formula & space group & system & theory & remark & result & experimental value \\
\hline
Mo(110) on top of baddeleyite-structured HfO₂(111) & - & - & r²SCAN+rVV10 with HSE06 band edges & - & electron Schottky barrier 1.51 eV & - \\
Ge2ZrF8 & C2/m & sheet, 1 layer & rVV10 & doubtful & electron effective mass 1.91 m_e & - \\
Mg₃Ta₆O₁₁ & No. 164 & - & r²SCAN shifted to the HSE06 gap & - & zero-frequency electronic refractive index 2.66; high-frequency dielectric constant ε∞ 7.07; real part of the complex refractive index at 589 nm 2.75; optical anisotropy Δn in the long-wavelength limit 0.152; Δn(589 nm) 0.024; optical absorption edge at 1 μm⁻¹ (direct transitions only) 1.72 eV & - \\
Mg₄In₃Sn & No. 123 & - & PBEsol & doubtful & density of states N(E) averaged over approximately EF ± 0.2 eV 0.412 states/eV per atom & - \\
Y2RhPt5 & Pbam & neutral Rh vacancy, 32-atom cell & HSE06 & - & density of states N(E) averaged over approximately EF ± 0.4 eV 0.592 states/eV per atom & - \\
RbSm₂Ag₃Se₅ & No. 63 & - & r²SCAN+rVV10 & - & energy offset between the first and second valence bands 0.06 eV & - \\
Ba₂Ge₅N₈ & No. 31 & holes & HSE06 + spin-orbit coupling & - & Seebeck coefficient α for a doping density of 1e+18/cm³ at 900 K 762 uV/K; Seebeck coefficient α for a doping density of 1e+19/cm³ at 900 K 563 uV/K; Seebeck coefficient α for a doping density of 1e+20/cm³ at 900 K 365 uV/K; Seebeck coefficient α for a doping density of 1e+21/cm³ at 900 K 164 uV/K & - \\
Mg₂Er & No. 227 & - & PBEsol+SOC & - & density of states N(E) averaged over approximately EF ± 0.2 eV 2.922 states/eV per atom; largest local magnetic moment (spin contribution) 2.247 μ_B; maximum absolute site-resolved orbital moment m_orb 3.350 μ_B & Mg2Er (P63/mmc): ordered moment 7.6 μB (for Er, 3.7 K, neutron powder diffraction) \\
Ag₂Zn₃Al & No. 166 & - & PBEsol & - & density of states N(E) averaged over approximately EF ± 0.2 eV 0.266 states/eV per atom; direction-averaged Drude plasma frequency 6.425 eV; ħω_p,ab 5.769 eV; free-carrier plasma energy in the c direction 7.567 eV; direction-averaged resistivity scaling figure of merit (ρ0λ) 12.35 10⁻¹⁶ Ω m²; basal-plane ρλ 15.96 10⁻¹⁶ Ω m² & - \\
CaCr₂O₇ & No. 4 & - & r²SCAN shifted to the HSE06 gap & - & zero-frequency electronic refractive index 1.92; high-frequency dielectric constant ε∞ 3.70; real part of the complex refractive index at 589 nm 2.00; optical anisotropy Δn in the long-wavelength limit 0.042; Δn(589 nm) 0.037; νd 16 & - \\
InSiSe₃ & No. 12 & sulfur substitutional on selenium, most favourable growth environment for this defect, position 4i, (x, y, z) = (0.31, 0, 0.39) & r²SCAN+rVV10 with HSE06 band edges & - & formation energy in the +2 charge state with the Fermi level at the valence band maximum 0.15 eV; formation energy in the 0 charge state with the Fermi level at the valence band maximum 0.08 eV & - \\
La₄Ni₂Hg₃ & No. 10 & - & r2SCAN & - & Re εr at 633 nm wavelength -5.2; imaginary relative permittivity (2nk) at 633 nm 18 & - \\
Ag2HgSnS2Se2 & Fmm2 & -1.2% biaxial strain in the (001) plane & HSE06 & - & calculated smallest valence-to-conduction band gap at the same k-point 0.671 eV; strain energy 1.273 meV atom⁻¹; direction-averaged in-plane stress σip (positive for tension) -0.606 GPa & - \\
NpBr₃Cl & No. 51 & - & r²SCAN+rVV10 & - & net magnetization 0.00 μ_B/atom & - \\
Tl₂PdF₃I & No. 38 & - & r2SCAN & - & ΔEf -1.47 eV per atom & - \\
NaAgAu₂Br₆ & No. 1 & - & r²SCAN+rVV10 & - & average QTAIM charge of Na 0.88 e; average QTAIM charge of Ag 0.52 e; average QTAIM charge of Au 0.39 e; average QTAIM charge of Br -0.36 e & - \\